Computed values

Q: What does DD-r²SCANH with spin-orbit coupling give for Zn₂SbI [No. 115]?
A: The computed VBM–CBM gap is 2.1 eV.

Task: estimate the r²SCAN+rVV10 result for KAsF₆ [No. 148].
Answer: crystal density 2.74 g/cm³ and atomization energy per atom 3.81 eV per atom

Task: estimate the PET-OMat-S (machine-learned potential) result for TaNb₂C₃ [No. 164].
Answer: wavenumber of the lowest-lying optical phonon at the Brillouin zone centre (negative if imaginary) 94.28 cm-1

Task: estimate the MACE-MPA-0 (machine-learned potential) result for LaIr₃Ge₂ [No. 191] (+3% [11̄00] uniaxial strain, lateral dimensions fixed).
Answer: strain energy per atom 14.22 meV/atom and σ (uniaxial, tension positive) 8.075 GPa

Task: estimate the r²SCAN+rVV10 result for Li₄CaEuSi₂ [No. 166].
Answer: crystal density 3.19 g/cm³, formation energy ΔE_cp relative to the most competing phases 15 meV/atom, atomization energy per atom 2.95 eV per atom and total density of states (TDOS) at E_F 0.12 per eV per atom

Q: What does PBE give for LiMgAlAs₂ [No. 156]?
A: The computed VBM–CBM gap is 0.6 eV.

Q: What does PBE give for the (010) surface of PdSeS [P212121] (8.6 Å film)?
A: The surface electron affinity χ is 4.6 eV.

Task: estimate the PBEsol result for SnSiO₄ [No. 141] (remark: doubtful).
Answer: volume 11 Å3/atom

Task: estimate the r²SCAN result for NaCuMnTe2 [P-6m2].
Answer: max. atomic moment 4.20 μB, saturation magnetization 0.00 T and energetic preference for ferromagnetism over the lowest-lying alternative ordering -82 meV per magnetic atom

In the lab, Ba2ZrTiO6 (alloy, Pm-3m) shows a band gap of 3.3 eV (diffuse reflectance).
Q: What does optB88-vdW give for Ba₂ZrTiO₆ [No. 123]?
A: The computed VBM–CBM gap is 2.2 eV.

Task: estimate the optB86b-vdW result for Th2TeI2 [R-3m].
Answer: crystal density 8.39 g/cm³, formation energy ΔE_cp relative to the most competing phases 51 meV/atom and total density of states (TDOS) at E_F 0.71 per eV per atom

Q: What does LDA give for L10 TiAl (external pressure of 4 GPa)?
A: The wavenumber of the lowest-lying optical phonon at the Brillouin zone centre (negative if imaginary) is 285.9 cm-1.